Calculated properties

r2SCAN+rVV10 predicts that K2MnAuS4 (Fddd, orthorhombic) has a Mn spin moment magnitude (with SOC) of 2.26 μ_B and a net μ_spin (SOC) of 2.02 μB per formula unit.

r2SCAN shifted to the HSE06 gap + SOC gives Na2Tl2OsO6 (C2/m) a real part of the refractive index for E ∥ c at 589 nm of 0.92, a refractive index n along [010] at λ = 589 nm of 2.99 and a refractive index at 589 nm normal to the bc plane of 2.76.

r2SCAN meta-GGA predicts that NiPd (Cmcm, orthorhombic) has a plasma frequency of 5.41 eV, a r.m.s. Fermi speed of 3.39 ×10⁵ m/s, an electrical resistivity times electron MFP of 7.98 ×10⁻¹⁶ Ω m², a smallest intraband plasma frequency of 4.89 eV, a highest plasma frequency ωp in any direction of 6.10 eV and a ρλ along the most favorable axis of 5.45 ×10⁻¹⁶ Ω m².

HSE06 hybrid DFT predicts that a substitutional Ru impurity at the Y site in YAG (Y3Al5O12) (Ia-3d, cubic) has a zero-phonon line for hole capture in charge state -1 of 3.75 eV, a relaxation energy for hole capture in charge state -1 of 1.35 eV, a ⟨ħω⟩ (h⁺ capture, initial q = -1) of 55 meV, a S (Huang–Rhys, lower bound) for h⁺ capture at q = -1 of 24.6, a classical activation energy for non-radiative capture of a hole by the defect with charge -1 of 1.06 eV and a peak emission energy Eem for hole capture at charge -1 (if radiative) of 2.40 eV.

r2SCAN meta-GGA gives Ca5Zn2Sn (I4/mcm) a magnetisation μ0M of 0.019 T and a spin polarisation at the Fermi level of 22 %.

r2SCAN meta-GGA gives BaVO3Cl (Pnma, orthorhombic) (T/K = 600) a phonon frequency below which 50% of the heat is carried for a grain size of 100 nm of 173 cm⁻¹ and a phonon frequency below which 90% of the heat is carried for a grain size of 100 nm of 568 cm⁻¹.

r2SCAN meta-GGA predicts that Fe6CoIr (P4/mmm, tetragonal) has an unscreened free-electron (Drude) plasma energy of 5.27 eV, an energy of the lowest-lying plasmon of 15.97 eV, a localized surface plasmon resonance quality factor −ε1/ε2 at 633 nm of 0.16, a total solar absorptance of an opaque surface of 37 %, a VLT (10 nm film) of 21 % and a hyperbolic window width of 0.00 eV.

r2SCAN+U predicts that Ni2(OH)3Cl (R-3m, rhombohedral) has a volume of 10.5 A^3/atom.

r2SCAN meta-GGA gives VMo5Rh6 (Immm, orthorhombic) a volume of 14.3 A^3/atom.

r2SCAN meta-GGA predicts that Nb3SiS6 (P6322, hexagonal) has an electric field gradient Vzz at Si of 0.32 ×10²¹ V/m², a quadrupole asymmetry parameter for silicon of 0.00, an electric field gradient Vzz at S of 6.10 ×10²¹ V/m², a quadrupole asymmetry parameter for sulfur of 0.01, an absolute value of eQV_zz/h at the sulfur nucleus of 10.2 MHz and a frequency of the uppermost S NQR line of 5.12 MHz.

r2SCAN meta-GGA gives SrIn2O4 (Fd-3m, cubic) a mean on-site force constant Φii of Sr of 162 N/m, a mean on-site force constant Φii of In of 241 N/m and a mean on-site force constant Φii of O of 160 N/m.

r2SCAN+rVV10 shifted to the HSE06 gap predicts that LaAc2P3 (Immm, orthorhombic) has a calculated absorption onset energy minus bandgap of 0.22 eV, an optical absorption edge at 10 μm⁻¹ (direct transitions only) of 0.88 eV, a direct-transition absorption coefficient α(589 nm) of 23 per μm and a limiting efficiency of a 0.5-micrometre-thick solar cell based on the direct absorption spectrum of 9.1 %.

HSE06 hybrid DFT gives Be3SiAs2Se2 (P-4m2, tetragonal) a calculated smallest direct gap of 1.93 eV and a calculated E_gap with SO coupling of 1.82 eV.

rVV10 gives α-MoTe2 (ε_[0001] = +1%, uniaxial) a volume of 26.8 A^3/atom. In experiments on unstrained MoTe2 (P63/mmc), the volume is 24.96 Å³/atom (diffraction).

r2SCAN meta-GGA predicts that Ta2AlB (P63/mmc) has a bulk modulus B of 181 GPa.

r2SCAN meta-GGA predicts that CeVO4Cl (C2/m, monoclinic) has a centroid of the Ce-projected phonon DOS of 140 cm⁻¹, a centroid of the V-projected phonon DOS of 415 cm⁻¹, a centroid of the O-projected phonon DOS of 385 cm⁻¹ and a centroid of the Cl-projected phonon DOS of 159 cm⁻¹.

r2SCAN meta-GGA gives HfZr3Re6Zn2 (P3m1, trigonal) (remark: the magnetic order is undecided) a largest local moment of 0.17 μ_B, a magnetisation μ0M of 0.01 T, an absolute DOS spin polarization at EF of 2 % and a ferromagnetic stabilization energy relative to the lowest competing magnetic order of 0.0 meV per magnetic atom.

HSE06 + SOC predicts that electrons in AgIn(SeO4)2 (C2/m) has a Seebeck coefficient at 900 K and a carrier concentration of 1e+18 cm⁻³ of -524 uV/K, a Seebeck coefficient at 900 K and a carrier concentration of 1e+19 cm⁻³ of -327 uV/K and a Seebeck coefficient at 900 K and a carrier concentration of 1e+20 cm⁻³ of -147 uV/K.

r2SCAN meta-GGA gives LiSbF6 (R-3) (remark: without LO-TO splitting) a highest phonon wavenumber at q = 0 (without LO–TO splitting) of 644 cm⁻¹.

r2SCAN meta-GGA gives BaPd2Zn2 (I4/mmm, tetragonal) an imaginary part of the dielectric constant due to interband transitions at 3 eV of 7.8 and an imaginary part of the dielectric constant due to interband transitions at 5 eV of 4.7.

r2SCAN+rVV10 with HSE06 band edges gives R-3m RbTmO2(10-14) on Pnma LaScO3(111), fit 2 (remark: 4f levels left out) a band offset VBM(film) − VBM(substrate) of 0.384 eV and a band offset CBM(film) − CBM(substrate) of -0.339 eV.

r2SCAN+rVV10 predicts that a (110) slab of Ag2Al2Te3Se (C2, monoclinic) (outermost layer Ag, subsurface Te and, on the other side, outermost layer Te, subsurface Al, Te and Al) has a mean E_surf of 0.44 J/m² and an isotropic part of the mean tensile surface stress of 0.3 N/m.

r2SCAN+rVV10 gives SrNi4Bi12 (Im-3, cubic) a quadrupole asymmetry parameter for bismuth of 0.56, an absolute value of eQV_zz/h at the bismuth nucleus of 213 MHz and a frequency of the uppermost Bi NQR line of 34.6 MHz.

r2SCAN meta-GGA predicts that CaB6O10 (P21/c, monoclinic) (T/K = 600) has a lattice thermal conductivity along the a axis within a single 100 nm grain of 1.3 W m⁻¹ K⁻¹, a lattice contribution to the thermal conductivity along b within one grain of size 100 nm of 2.0 W m⁻¹ K⁻¹ and a c-axis κph within one 100 nm crystallite of 1.6 W m⁻¹ K⁻¹.